With DFT (r2SCAN), we obtain for Cr3VS4 (P-1) a density of 4.24 g/cm³, an energy above competing phases of 31 meV/atom and a cohesive energy of 4.34 eV/atom.
Experiment gives unstrained SrF2 (cubic, Fm-3m) a density of 4.277 g/cm³ (single crystal, 300 K). Calculations on cubic SrF2 (-0.8% (001) biaxial strain) with DFT-PBEsol yield a density of 4.393 g/cm³, a mean distance to the nearest neighbour of 2.489 Å, a shortest distance from Sr to its first shell of neighbours of 2.489 Å, a longest distance from Sr to its first shell of neighbours of 2.489 Å and a strain normal to the (001) plane of 0.611 %.
With r2SCAN+U, we obtain for Mn3F8 (P-1) a density of 3.56 g/cm³ and an energy above competing phases of 15 meV/atom.
With r2SCAN+rVV10, we obtain for WB2Se3S (P3m1) a density of 6.44 g/cm³, an energy above competing phases of 39 meV/atom and a cohesive energy of 5.01 eV/atom.
With r2SCAN+rVV10, we obtain for ThRu2 (Fd-3m) (without spin polarization) a density of 13.11 g/cm³, a cohesive energy of 6.88 eV/atom and a states at Fermi level of 1.313 per eV per atom.
Calculations on Fe7As (I4/mmm) with DFT (r2SCAN) yield a density of 8.04 g/cm³, an energy above competing phases of 19 meV/atom, a cohesive energy of 4.46 eV/atom and a states at Fermi level of 0.53 per eV per atom.
With DFT (r2SCAN), we obtain for Na9Ga25N25 (P3m1) a density of 4.65 g/cm³, an energy above competing phases of 38 meV/atom, a cohesive energy of 3.91 eV/atom and a states at Fermi level of 0.07 per eV per atom.
Calculations on CsH4BO4 (P4/n) with DFT-PBE yield a density of 3.04 g/cm³ and a cohesive energy of 4.39 eV/atom.
Experimentally, ZrGeTe (P4/nmm) has a density of 7.66 g/cm³ (tetragonal, X-ray density). Calculations on ZrGeTe (P4/nmm) with r2SCAN+D4 yield a density of 6.98 g/cm³, an energy above competing phases of -55 meV/atom and a states at Fermi level of 0.19 per eV per atom.
With DFT (r2SCAN), we obtain for YZnSn (P3m1) a density of 6.60 g/cm³, an energy above competing phases of 37 meV/atom, a cohesive energy of 3.60 eV/atom and a states at Fermi level of 0.33 per eV per atom.
Measurements on Sc3BTl (Pm-3m) find a = 4.52 Å (diffraction). With DFT-PBEsol, we obtain for Sc3BTl (Pm-3m) a density of 5.839 g/cm³, a mean distance to the nearest neighbour of 2.509 Å, a lattice constant a of 4.635 Å and a mean distance from the Tl site to its 12 nearest neighbours of 3.277 Å.
Calculations on La2MgZrO6 (C2/m) with DFT (r2SCAN) yield a density of 6.14 g/cm³ and a cohesive energy of 6.82 eV/atom.
With DFT (r2SCAN), we obtain for BaAl2GeSi (P4/mmm) (no spin) a density of 4.14 g/cm³, a cohesive energy of 3.97 eV/atom and a states at Fermi level of 0.20 per eV per atom.
Calculations on Ca4Ni3C5 (C2/m) with DFT (r2SCAN) yield a density of 3.24 g/cm³, an energy above competing phases of 336 meV/atom, a cohesive energy of 4.96 eV/atom and a states at Fermi level of 0.28 per eV per atom.
Calculations on LiCu2Ge (Fm-3m) with DFT-PBE yield a density of 6.66 g/cm³, an energy above competing phases of -6 meV/atom, a cohesive energy of 3.28 eV/atom and a states at Fermi level of 0.24 per eV per atom.
Calculations on PH5Cl4 (Cc) with r2SCAN+D4 yield a density of 1.74 g/cm³ and an energy above competing phases of 6 meV/atom.
With r2SCAN+D4, we obtain for N2S3Cl2 (P21) a density of 2.18 g/cm³ and an energy above competing phases of 303 meV/atom.
Calculations on half-Heusler TiPdSn (F-43m) with DFT-PBEsol yield a density of 7.871 g/cm³, a mean distance to the nearest neighbour of 2.654 Å, a lattice constant a of 6.130 Å and a mean distance from the Ti site to its 4 nearest neighbours of 2.654 Å.
With DFT (r2SCAN), we obtain for TmTaO4 (P2/c) a density of 9.62 g/cm³ and an energy above competing phases of -65 meV/atom.
With DFT (r2SCAN), we obtain for H2SO4 (C2/c) a density of 2.09 g/cm³ and an energy above competing phases of -32 meV/atom.
Calculations on SrThI6 (P-31c) with r2SCAN+rVV10 yield a density of 4.91 g/cm³, an energy above competing phases of 40 meV/atom and a cohesive energy of 3.69 eV/atom.
With r2SCAN+U, we obtain for MnWF5 (Amm2) a density of 4.77 g/cm³.
When MgF2 (P42/mnm) is measured, the cohesive energy is 363.7 kcal/mol (298 K). When MgF2 (sellaite, P42/mnm) is measured, the density is 3.148 g/cm³. Calculations on MgF2 (Pnma) with DFT-PBE yield a density of 2.77 g/cm³, an energy above competing phases of 45 meV/atom and a cohesive energy of 4.75 eV/atom.
With DFT (r2SCAN), we obtain for CdMo6Se8 (R-3) a density of 6.95 g/cm³, an energy above competing phases of 31 meV/atom, a cohesive energy of 4.26 eV/atom and a states at Fermi level of 0.65 per eV per atom.